First-principles data

| Crystal | Space group | Method | Remark | Formation energy [eV per atom] | measured |
|---|---|---|---|---|---|
| ferroelectric Sn2P2S6 | - | r²SCAN+rVV10 | - | -0.4 | - |
| orthorhombic NiHf4C2 | Cmcm, orthorhombic | r2SCAN meta-GGA | - | -0.8 | - |
| monoclinic V2O5 | C2/m, monoclinic | r²SCAN+U | - | -2.3 | V2O5 (Pmmn): formation enthalpy = -1551 kJ/mol (powder, 298 K, standard enthalpy quoted from the CRC Handbook) |
| orthorhombic Pt3WRe2Hf6 | Cmmm, orthorhombic | SCAN | doubtful: it includes the strain energy of another functional's geometry | -0.9 | - |
| tetragonal Ga2CuNi2 | P4/mbm, tetragonal | r2SCAN meta-GGA | - | -0.2 | - |
| triclinic C24H26N2O14Zn2 | P-1, triclinic | r²SCAN+rVV10 | - | -0.5 | - |
| La2Bi2In2O | I4/mmm | HSE06 hybrid DFT | - | -0.7 | - |
| LiTiP2O7 | P21 | r²SCAN+U | - | -2.7 | - |